Computed values

1. Nb<sub>3</sub>SeTe<sub>8</sub> (space group C2/m): r2SCAN+D3(BJ) formation energy -0.28 eV/atom
2. In2Al2N3As (space group Pmm2): DFT (LDA) (remark: doubtful: it includes the strain energy of another functional's geometry) formation energy -0.57 eV/atom
3. Li<sub>3</sub>Zn<sub>5</sub>Al<sub>3</sub> (space group P3m1): DFT-r2SCAN formation energy -0.04 eV/atom
4. AlGeSe (space group R-3m): r2SCAN+rVV10 formation energy -0.57 eV/atom
5. La<sub>4</sub>Ge<sub>7</sub> (space group C222<sub>1</sub>): DFT-r2SCAN formation energy -0.83 eV/atom
6. SrHoSi4N7 (space group P63mc): DFT-r2SCAN formation energy -1.49 eV/atom
7. TiNi5 (space group Cmmm): BLYP formation energy -0.31 eV/atom
8. ScPd (space group Pm-3m): rev-vdW-DF2 formation energy -0.92 eV/atom; vs lab value: formation enthalpy = -178.6 kJ/mol (powder, direct synthesis calorimetry)
9. Pb3S2Br2 (space group C2/m): MACE-MPA-0 (machine-learned potential) formation energy -0.78 eV/atom
10. K<sub>2</sub>Zr(BO<sub>3</sub>)<sub>2</sub> (space group R-3m): DFT-r2SCAN formation energy -2.85 eV/atom
11. zinc blende HgS: DFT (LDA) formation energy -0.45 eV/atom; vs lab value: formation enthalpy = -54 kJ/mol (black, cubic, 298 K)
12. La<sub>2</sub>MgAu<sub>4</sub>Sn<sub>3</sub> (space group P-4m2): DFT-r2SCAN formation energy -0.73 eV/atom